r2SCAN gives WMoSi in R3m a mean density of states in a window of roughly ±0.2 eV centred on E_F of 0.959 states/eV per atom, a mean magnitude of the group velocity on the Fermi surface of 4.605 10⁵ m/s, a direction-averaged Drude plasma frequency of 6.752 eV, a ħω_p,ab of 6.614 eV, a c-axis Drude plasma frequency of 7.020 eV and a direction-averaged ρλ of 5.777 10⁻¹⁶ Ω m².

PBEsol gives ordered Zr0.25Ti0.75N in P4/mmm a mean density of states in a window of roughly ±0.2 eV centred on E_F of 0.406 states/eV per atom.

PBEsol predicts that ordered Hf0.75Ti0.25N in P4/mmm (same cell size and shape as Hf3ZrN4) has a mean density of states in a window of roughly ±0.2 eV centred on E_F of 0.368 states/eV per atom.

LDA predicts that thallium in P6_3/mmc has a mean density of states in a window of roughly ±0.2 eV centred on E_F of 0.425 states/eV per atom and a mean magnitude of the group velocity on the Fermi surface of 11.26 10⁵ m/s.

PBEsol gives OsO2 in P42/mnm (-4.5% biaxial strain in the (110) plane) a mean density of states in a window of roughly ±0.2 eV centred on E_F of 0.623 states/eV per atom, a direction-averaged Drude plasma frequency of 3.863 eV, a direction-averaged ρλ of 10.94 10⁻¹⁶ Ω m², a ΔE vs. the undeformed cell of 120.0 meV atom⁻¹ and an average in-plane stress (σ_xx + σ_yy)/2 (tensile > 0) of -43.63 GPa.

r2SCAN gives Ag3Cu3Sn2 in Pmm2 (under biaxial strain of -0.75% in the (100) plane) a mean density of states in a window of roughly ±0.2 eV centred on E_F of 0.243 states/eV per atom and an average in-plane stress (σ_xx + σ_yy)/2 (tensile > 0) of -0.842 GPa.

PBE gives fcc gold (under 2 GPa) a mean density of states in a window of roughly ±0.2 eV centred on E_F of 0.279 states/eV per atom, a mean magnitude of the group velocity on the Fermi surface of 13.51 10⁵ m/s, a direction-averaged Drude plasma frequency of 9.031 eV and a direction-averaged ρλ of 8.287 10⁻¹⁶ Ω m². Experimentally, Au (Fm-3m) at ambient pressure has a plasma energy of 8.6 eV (Drude fit to optical data).

PBEsol predicts that CaF2-type PtGa2 (under biaxial strain of -2% in the (110) plane) has a mean density of states in a window of roughly ±0.2 eV centred on E_F of 0.374 states/eV per atom, a mean magnitude of the group velocity on the Fermi surface of 10.56 10⁵ m/s, a direction-averaged Drude plasma frequency of 8.323 eV, a direction-averaged ρλ of 8.024 10⁻¹⁶ Ω m² and an average in-plane stress (σ_xx + σ_yy)/2 (tensile > 0) of -3.075 GPa.

PBE predicts that NbTiCN in P3m1 has a mean density of states in a window of roughly ±0.2 eV centred on E_F of 0.753 states/eV per atom and a mean magnitude of the group velocity on the Fermi surface of 2.394 10⁵ m/s.

GFN1-xTB (tight binding) predicts that α-germanium (under biaxial strain of +0.75% in the (001) plane) has a mean density of states in a window of roughly ±0.2 eV centred on E_F of 0.023 states/eV per atom, a ΔE vs. the undeformed cell of 0.878 meV atom⁻¹ and an average in-plane stress (σ_xx + σ_yy)/2 (tensile > 0) of 0.760 GPa.

r2SCAN+rVV10 gives Fe2ZrSi2 in I4/mmm a mean density of states in a window of roughly ±0.2 eV centred on E_F of 0.556 states/eV per atom.

PBEsol predicts that C15 SrPd2 has a mean density of states in a window of roughly ±0.2 eV centred on E_F of 0.486 states/eV per atom, a direction-averaged Drude plasma frequency of 2.990 eV and a direction-averaged ρλ of 22.87 10⁻¹⁶ Ω m².

PBEsol predicts that molybdenum in Im-3m (under 2.5 GPa) has a mean density of states in a window of roughly ±0.2 eV centred on E_F of 0.618 states/eV per atom, a mean magnitude of the group velocity on the Fermi surface of 8.052 10⁵ m/s, a direction-averaged Drude plasma frequency of 8.940 eV and a direction-averaged ρλ of 5.782 10⁻¹⁶ Ω m². Experimentally, Mo (Im-3m) has a product of resistivity and mean free path of 7.7 10⁻¹⁶ Ω m² (film, 295 K, by Fuchs' model, Fuchs-Sondheimer fit of resistivity against thickness). Experimentally, Mo (Im-3m) at ambient pressure has a plasma energy of 7.46 eV (by Drude fit to optical constants).

PW91 gives ordered Hf0.5Ti0.5Si2 in F222 a mean density of states in a window of roughly ±0.2 eV centred on E_F of 0.339 states/eV per atom.

rev-vdW-DF2 predicts that a free-standing 2D crystal of GeSb2Se4 (bilayer, parallel stacking, Se above subsurface Se) has a mean density of states in a window of roughly ±0.2 eV centred on E_F of 0.119 states/eV per atom.

revPBE predicts that NbWC in Pmn21 has a mean density of states in a window of roughly ±0.2 eV centred on E_F of 0.438 states/eV per atom.

optB88-vdW predicts that α-gallium has a mean density of states in a window of roughly ±0.2 eV centred on E_F of 0.227 states/eV per atom and a mean magnitude of the group velocity on the Fermi surface of 7.547 10⁵ m/s.

PBE predicts that Ir2CS in P6_3/mmc has a mean density of states in a window of roughly ±0.2 eV centred on E_F of 0.537 states/eV per atom.

WC predicts that LiPd2Pb in Fm-3m has a mean density of states in a window of roughly ±0.2 eV centred on E_F of 0.423 states/eV per atom and a mean magnitude of the group velocity on the Fermi surface of 7.945 10⁵ m/s.

r2SCAN predicts that L21 TiCu2Al (under 4 GPa) has a mean density of states in a window of roughly ±0.2 eV centred on E_F of 0.396 states/eV per atom and a mean magnitude of the group velocity on the Fermi surface of 5.296 10⁵ m/s.

RPBE gives rocksalt zirconium nitride in Fm-3m (under 5 GPa) a mean density of states in a window of roughly ±0.2 eV centred on E_F of 0.331 states/eV per atom and a mean magnitude of the group velocity on the Fermi surface of 10.31 10⁵ m/s.

PBEsol predicts that Os in P63/mmc (+1.6% biaxial strain in the (0001) plane) has a mean density of states in a window of roughly ±0.2 eV centred on E_F of 0.601 states/eV per atom, a mean magnitude of the group velocity on the Fermi surface of 7.806 10⁵ m/s, a direction-averaged Drude plasma frequency of 8.299 eV, a ħω_p,ab of 7.709 eV, a c-axis Drude plasma frequency of 9.370 eV and a direction-averaged ρλ of 5.680 10⁻¹⁶ Ω m².

r2SCAN predicts that Mo6IrAu in Pm-3 (+3% biaxial (110) strain at constant perpendicular cell length) has a mean density of states in a window of roughly ±0.2 eV centred on E_F of 1.076 states/eV per atom.

WC gives purple plague (AuAl2) in Fm-3m (+2% biaxial (001) strain at constant perpendicular cell length) a mean density of states in a window of roughly ±0.2 eV centred on E_F of 0.309 states/eV per atom and a mean magnitude of the group velocity on the Fermi surface of 10.76 10⁵ m/s.